compound; space group; system; experiment; method; remark; result
ruthenium(III) bromide; Pmmn; -; density 5.42 g/cm³ (single crystal, directly measured density); r2SCAN+rVV10; -; "crystallographic density D_x 5.35 g/cm³; ΔE vs. competing phases -84 meV/atom; atomization energy per atom 3.19 eV per atom"
Pt5SiTa; P4/mmm; (001)-oriented surface; -; r2SCAN; on (001), nearest to Pt; "activation barrier E_a for dissociative adsorption of H2(g) calculated with the r2SCAN functional 0.67 eV; r2SCAN TS energy for H2 dissociation relative to the gas-phase molecule and clean surface 0.67 eV; H2 dissociated-state energy with the fragments next to each other (r2SCAN meta-GGA) -0.12 eV"
LiSn2Sr; Cmcm; -; -; r2SCAN; -; "crystallographic density D_x 5.10 g/cm³; ΔE vs. competing phases 17 meV/atom; atomization energy per atom 3.06 eV per atom; density of states at the Fermi energy 0.29 per eV per atom"
BeOsW; Ima2; -; -; PBEsol; -; "logarithmically averaged phonon energy ħω_log 19.0 meV; intrinsic London penetration depth 50 nm; superconducting coherence length in the clean limit 193 nm; relative spread of the superconducting gap Δ_k across the Fermi surface 40 %; twice the first moment of the Eliashberg function α²F(ω) 356 meV²"
beta-vanadium(V) oxide; P21/m; -; V2O5 (Pmmn): density 3.4 g/cm³ (given as relative density), cohesive energy 5.56 eV per atom; r2SCAN; -; "crystallographic density D_x 3.71 g/cm³; atomization energy per atom 5.81 eV per atom"
GeSi10Sn; Cm; -; -; GFN1-xTB (tight binding); -; bulk modulus B_0 81 GPa
Ag5Sr; P6/mmm; -; -; rev-vdW-DF2; -; theoretical energy gap 0.00 eV
NdNi2As2; P4/nmm; -; volume 16.15 Å³/atom (diffraction); PBEsol, at 300 K with vibrations; -; atomic volume at room temperature with phonon contributions (PBEsol) 16.32 A^3/atom